Calculated properties

Cu3Au4 [I4/mmm] by r²SCAN => shear modulus 21.1 GPa, Young's modulus 60.6 GPa, Poisson ratio 0.43, density 15.5 g/cm³, hydrostatic bulk modulus 154 GPa, universal anisotropy index 21
GaNiLa [Pnma] by r²SCAN => shear modulus 27 GPa, Young's modulus 73 GPa
Ba3Mg3In8 [Immm] by r²SCAN => shear modulus 26.3 GPa, Young's modulus 64.2 GPa, Poisson ratio 0.22, density 5.69 g/cm³, hydrostatic bulk modulus 38.1 GPa, universal anisotropy index 0.53
trigonal LuH3 by r²SCAN => shear modulus 65.3 GPa, Young's modulus 158 GPa, Poisson ratio 0.21, density 8.61 g/cm³, hydrostatic bulk modulus 89.3 GPa, universal anisotropy index 0.39 [experimental value: density 8.36 g/cm³ (hexagonal), bulk modulus 90 GPa (hexagonal (hcp metal sublattice), pressure derivative fixed at 4, equation of state fit)]
InPd8B [P-31m] by r²SCAN => shear modulus 46 GPa, Young's modulus 128 GPa
La4Y3S8 [C2/m] by r2SCAN+rVV10 => shear modulus 43.9 GPa, Young's modulus 111 GPa, Poisson ratio 0.26, density 4.84 g/cm³, hydrostatic bulk modulus 77.9 GPa, universal anisotropy index 1.5
Rh3Nb4O14 [P42/mnm] by r²SCAN => shear modulus 90 GPa, Young's modulus 240 GPa
Nb2B [I4/mcm] by r²SCAN => shear modulus 155 GPa, Young's modulus 379 GPa
Ag8Au3 [C2/m] by r2SCAN+rVV10 => shear modulus 33 GPa, Young's modulus 92 GPa
AlFe3Mn4 [Immm] by r²SCAN => shear modulus 70.6 GPa, Young's modulus 175 GPa, Poisson ratio 0.24, density 6.75 g/cm³, hydrostatic bulk modulus 111 GPa, universal anisotropy index 2.9
Au4Ti5 [C2/m] by r²SCAN => shear modulus 41 GPa, Young's modulus 113 GPa
TlYSe2 [R-3m] by r2SCAN+rVV10 => shear modulus 27 GPa, Young's modulus 67 GPa
Ni3Ge4 [C2/m] by r²SCAN => shear modulus 54.6 GPa, Young's modulus 145 GPa, Poisson ratio 0.33, density 7.88 g/cm³, hydrostatic bulk modulus 136 GPa, universal anisotropy index 1.5
La8NiCu2 [C2/m] by r²SCAN => shear modulus 11.0 GPa, Young's modulus 30.2 GPa, Poisson ratio 0.37, density 6.71 g/cm³, hydrostatic bulk modulus 38.9 GPa, universal anisotropy index 2.4
C24H38Si2 [P-1] by r2SCAN+rVV10 => shear modulus 5.7 GPa, Young's modulus 14.5 GPa, Poisson ratio 0.27, density 1.19 g/cm³, hydrostatic bulk modulus 9.8 GPa, universal anisotropy index 2.1
SrLa4Te5 [I4/mmm] by r2SCAN+rVV10 => shear modulus 24.8 GPa, Young's modulus 64.7 GPa, Poisson ratio 0.30, density 6.22 g/cm³, hydrostatic bulk modulus 55.2 GPa, universal anisotropy index 4.5
CoFeSrP2 [I-4m2] by r²SCAN => shear modulus 65.5 GPa, Young's modulus 162 GPa, Poisson ratio 0.24, density 5.38 g/cm³, hydrostatic bulk modulus 98.3 GPa, universal anisotropy index 0.84
TiWSi [Pnma] by r²SCAN => shear modulus 116 GPa, Young's modulus 293 GPa
Ga2PdY8 [C2/m] by r²SCAN => shear modulus 23.5 GPa, Young's modulus 61.6 GPa, Poisson ratio 0.31, density 5.31 g/cm³, hydrostatic bulk modulus 54.4 GPa, universal anisotropy index 1.6
Co2BiO6 [P-31m] by r²SCAN => shear modulus 87 GPa, Young's modulus 213 GPa
In2MgY [I-42m] by r²SCAN => shear modulus 12 GPa, Young's modulus 33 GPa
Ho3NbO7 [P21/c] by GGA-PBEsol => shear modulus 60 GPa, Young's modulus 156 GPa [experimental value: Ho3NbO7 (alloy, Fm-3m): Young's modulus 196.2 GPa (97.8% dense, ultrasonic pulse-echo)]
AgCu2PSe4 [I-42m] by r²SCAN => shear modulus 19.7 GPa, Young's modulus 53.7 GPa, Poisson ratio 0.36, density 5.55 g/cm³, hydrostatic bulk modulus 63.9 GPa, universal anisotropy index 0.77
PdK2As2 [Cmcm] by r²SCAN => shear modulus 12 GPa, Young's modulus 32 GPa